First-principles data

Crystal	Symmetry	Functional	V/N [Å³/atom]	observed
copper zinc silicon sulfide (Cu<sub>2</sub>ZnSiS<sub>4</sub>)	Pmn2<sub>1</sub>	hybrid DFT (HSE06)	18.3	volume = 18.26 Å³/atom (296 K, diffraction)
Au-In-Sn compound Au<sub>4</sub>In<sub>3</sub>Sn	I4/mmm	DFT (r2SCAN)	23.0	-
barium gallium nitride (Ba<sub>3</sub>GaN<sub>3</sub>)	P2<sub>1</sub>/c	DFT (r2SCAN)	20.0	-
La-Ru-Au compound La<sub>4</sub>RuAu<sub>3</sub>	Pmm2	SevenNet-l3i5 (machine-learned potential)	27.0	-